DFT results

Hf6S10TeSe, sheet, +1% biaxial strain in its plane by PBE -> EA 4.97 eV
lithium bismuth sulfide LiBiS₂ in #141 by HSE06 with spin-orbit coupling -> difference between the direct and fundamental band gaps (HSE06+SOC) 0.00 eV, HSE06 energy gap without minus with spin-orbit interaction 0.98 eV
erbium copper germanide Er₃Cu₄Ge₄ in #71 by r2SCAN -> volume 17.0 Å³/atom; vs measured: volume 17.19 Å³/atom (diffraction)
MgBeC in P4/nmm by r2SCAN -> volume 9.1 Å³/atom
Y-Ni-Ir-Zn compound YNiIr₃Zn in #187 by r2SCAN -> E_f -0.44 eV atom⁻¹
Rb2Cd2SnSb in P4mm by r2SCAN -> volume 34.5 Å³/atom
fcc iridium in #225, at a pressure of 4 GPa by PET-OMAD-S (machine-learned potential) -> Hill shear modulus 270.1 GPa, Hill-averaged Young's modulus 664.2 GPa, elastic stiffness c11 707.5 GPa, elastic stiffness c12 260.3 GPa, elastic stiffness c44 306.5 GPa, ν_VRH 0.230; vs measured: Ir (Fm-3m) at ambient pressure: Young's modulus 517 GPa, C11 580 GPa (single crystal, 300 K), C12 242 GPa (single crystal, 300 K); Ir (fcc, Fm-3m) at ambient pressure: shear modulus 210 GPa (293 K), C44 256 GPa (298 K), Poisson's ratio 0.262 (298 K, annealed)
lithium silver gold telluride Li₃Ag₉Au₄Te₈ in #5 by r²SCAN+rVV10 -> Young's modulus E 37 GPa
periclase (magnesia) by HSE06@PBE -> calculated minimum direct band gap 6.518 eV; vs measured: band gap 7.8 eV
ordered Ge₀.₂₅Si₀.₇₅ in #156, (0001)-plane biaxial strain: +1.2% by PET-OMat-S (machine-learned potential) -> strain energy E_s 3.511 meV per atom, mean in-plane normal stress in the tension-positive convention 2.193 GPa
L12 AuCu3 in Pm-3m by PBEsol -> volume 12.7 Å³/atom; vs measured: volume 13.08 Å³/atom (diffraction)
zinc-blende Si₀.₅Ge₀.₅, at a pressure of 4 GPa by GW (G0W0@PBE) -> calculated bandgap 0.94 eV; vs measured: Si0.5Ge0.5 (alloy, amorphous): optical gap 1.43 eV (film, hydrogenated a-Si,Ge:H, about 50 at.% Ge, magnetron sputtered, Tauc plot)
sodium nickelate in #59 by r²SCAN+rVV10 -> maximum atomic magnetic moment μ_max 0.75 μB, magnetic polarization J 0.00 T, energy by which FM order is favored over the best competing order -94 meV per magnetic atom; vs measured: NaNiO2 (monoclinic Jahn-Teller distorted layered structure, C2/m): ordered moment 1 μB (powder, for Ni, neutron diffraction)
MgSn3O4 in I4mm, sheet, 2 layers by PBE+D3(BJ) -> cleavage energy 0.52 J/m^2
PBr₄Cl₅ in #1 by r²SCAN+D4 -> theoretical density 2.69 g/cc, energy above the convex hull of competing phases 19 meV per atom
Fe-Co-Be compound FeCo₂Be in #225, double counting: fixed, kelvin: 1200 by PBEsol+DMFT at 1200 K with a fixed double counting -> DMFT magnetic-ion character of the band-edge states (lesser of the two edge values, 0 if there is no gap or a broad band defines it) 0.0 %
bcc chromium metal by PBEsol -> B_0 284 GPa; vs measured: bulk modulus 200 GPa (bcc, powder, 300 K, XRD compression curve in DAC)
B1 calcium monoselenide, at a pressure of 2 GPa by PET-OMAD-S (machine-learned potential) -> B_0 59 GPa; vs measured: CaSe (Fm-3m) at ambient pressure: bulk modulus 51 GPa
thallium iron chromium fluoride TlFeCrF₆ in #119 by PBE+U -> maximum atomic magnetic moment μ_max 3.45 μB, magnetic polarization J 0.60 T, energy by which FM order is favored over the best competing order 6 meV per magnetic atom
aluminium antimonate in #109 by r2SCAN -> E_ST(h⁺) 0.32 eV, position of the hole polaron level relative to the valence band edge 1.44 eV
Ti-Cd compound Ti₂Cd in #139, (001)-plane biaxial strain: +1.6% by MACE-MPA-0 (machine-learned potential) (remark: without LO-TO splitting) -> ω_max(Γ) 262 cm⁻¹
Mg4Pt5ZnGe5 in I-4, wavelength: 633, thickness: 10 by PBEsol -> CIELAB yellow-blue coordinate b* 41, C* 41, solar absorptance α_s (flat surface) 27 %, daylight transmittance at a film thickness of 10 nm 59 %, width of the spectral range with hyperbolic behavior 0.00 eV, 633 nm reflectivity contrast between light polarizations 1 points
AgInSiTe₄ in #82 by r2SCAN -> theoretical density 5.55 g/cc, energy above the convex hull of competing phases -6 meV per atom, atomisation energy per atom 2.98 eV atom⁻¹
Hf₂TiC₂N in #156 by PBE -> E_f -1.24 eV atom⁻¹